{"formula": "MgZnO₂", "sg": "#12", "xc": "PBEsol", "static permittivity": 16.1}
{"formula": "BaIn₂P₂", "sg": "#11", "xc": "r²SCAN", "energy of formation [eV/atom]": -0.77}
{"formula": "AlSiCN", "sg": "#156", "xc": "evGW0 from PBE", "least direct gap by evGW0 [eV]": 5.29}
{"formula": "Li₃Pt₃BeB", "sg": "#174", "xc": "a learned potential, on a structure that the potential relaxed and DFT didn't", "volume by a learned potential, on a structure that it relaxed and DFT didn't [Å³ per atom]": 11.76, "formation energy by a learned potential, on a structure that it relaxed and DFT didn't [eV per atom]": -0.533, "energy above rivals by a learned potential, on a structure that it relaxed and DFT didn't [meV per atom]": 28}
{"formula": "B2 ScCu", "sg": "#221", "xc": "PBEsol", "remark": "doubtful", "mean Grüneisen parameter at 300 K": 1.571}
{"formula": "(001) HgCd₂Cl₆ surface", "sg": "#12", "case": "against: Si", "xc": "HSE06, with the vacuum from r2SCAN+rVV10", "surface ionisation energy by HSE06 [eV]": 8.53, "surface electron affinity by HSE06 [eV]": 4.61}
{"formula": "C15 LaRh2", "sg": "Fd-3m", "xc": "PBEsol", "resistivity times mean free path, ρλ (mean over directions) [10⁻¹⁶ Ω m²]": 17.56, "Poisson's ratio (Hill average)": 0.351, "longitudinal speed of sound in a polycrystal [km/s]": 4.598, "transverse speed of sound in a polycrystal [km/s]": 2.202, "elastic Debye temperature [K]": 280.6}
{"formula": "InGaN₂", "sg": "#115", "case": "+2% biaxial strain parallel to (110)", "xc": "SevenNet-l3i5+D3(BJ) (machine-learned potential)", "energy relative to the unstrained cell [meV/atom]": 5.279, "mean in-plane stress, positive in tension [GPa]": 3.076}
{"formula": "Cu- and Pd-decorated Σ7(21-30) boundary of Zr", "xc": "PBE", "boundary energy [J/m²]": -0.270, "segregation energy [eV per solute]": -1.11, "boundary expansion [Å]": 0.594}
{"formula": "R-niobia", "xc": "HSE06", "calculated least direct gap [eV]": 4.44, "experimental value": "Nb2O5 (orthorhombic T-phase, Pbam): band gap 3.42 eV (powder, UV-vis spectroscopy)"}
{"formula": "NaCa₃TiO₅", "sg": "#12", "xc": "r²SCAN", "calculated least direct gap [eV]": 0.64}
{"formula": "SbAsCl₅F₃", "sg": "#2", "xc": "r2SCAN+D4", "density [g/cm³]": 2.93, "energy above competing phases [meV/atom]": 41}